hybrid DFT (HSE06) gives the (100) surface of CoNbO₄ in C2/m (outermost layer O, subsurface Nb, from the bulk band edges) a VBM depth below vacuum of 10.68 eV.
r2SCAN+rVV10 gives La₆SeBr₈ in R3̄ a La 5d PDOS at EF (states/eV/La atom) of 0.94, a La 4f PDOS at EF (states/eV/La atom) of 0.26, a Se 4p PDOS at EF (states/eV/Se atom) of 0.044 and a Br 4p PDOS at EF (states/eV/Br atom) of 0.038.
DFT (r2SCAN) gives HfFe₄P₁₂ in Im3̄ a Hf 5d PDOS at EF (states/eV/Hf atom) of 0.32, a Fe 3d PDOS at EF (states/eV/Fe atom) of 0.063 and a P 3p PDOS at EF (states/eV/P atom) of 0.019.
DFT (r2SCAN) gives Ca₅Pd₆Sn in Immm a bare Drude plasma energy of 3.85 eV, a smallest principal Drude plasma energy ħω_p of 3.45 eV, a lowest plasmon excitation energy of 9.96 eV, a −ε′/ε″ (633 nm) of 0.92, a total solar absorptance of an opaque surface of 33 % and a T_lum (film thickness 10 nm) of 46 %.
DFT (r2SCAN) predicts that Ag6Zn4Al in Cmcm has a Vzz(Al) of 3.11 ×10²¹ V/m², an EFG asymmetry parameter η at the Al site of 0.19, a magnitude of CQ(Al) of 11.0 MHz and a highest ν_NQR(Al) of 3.28 MHz.
DFT (r2SCAN) predicts that MgAu₃ in I4/mmm has a mean atomic volume of 17.3 A^3/atom. Experimentally, MgAu3 (Cmcm) has a volume of 16.92 Å³/atom (diffraction).
r2SCAN+U+rVV10 gives Rb₃Hg₂MnCl₉ in P3̄m1 an electron effective mass of 0.24 m_0.
r2SCAN with HSE06 band edges predicts that C substituting for S in zinc-blende ZnS has a transition level ε(+/0) measured from the VBM of 0.45 eV and a transition level ε(+/0) measured down from the CBM of 2.92 eV.